| Element | Electron affinity (kJ/mol) |
|---|---|
| nitrogen | unbound |
| oxygen | 141 |
| fluorine | 328 |
| neon | unbound |
| sodium | 53 |
| magnesium | unbound |
| aluminum | 42 |
| silicon | 134 |
| phosphorus | 72 |
| sulfur | 200 |